Formula	Space group	System	Theory	Result	lab value
antifluorite Na2Se	Fm-3m	-	PBEsol	mean atomic volume 26.0 Å³ per atom	volume = 26.31 Å³/atom (diffraction)
NiPtFe2	P4/mmm	(1+1) SL	RPBE	net magnetic moment μ 1.66 μB/atom	-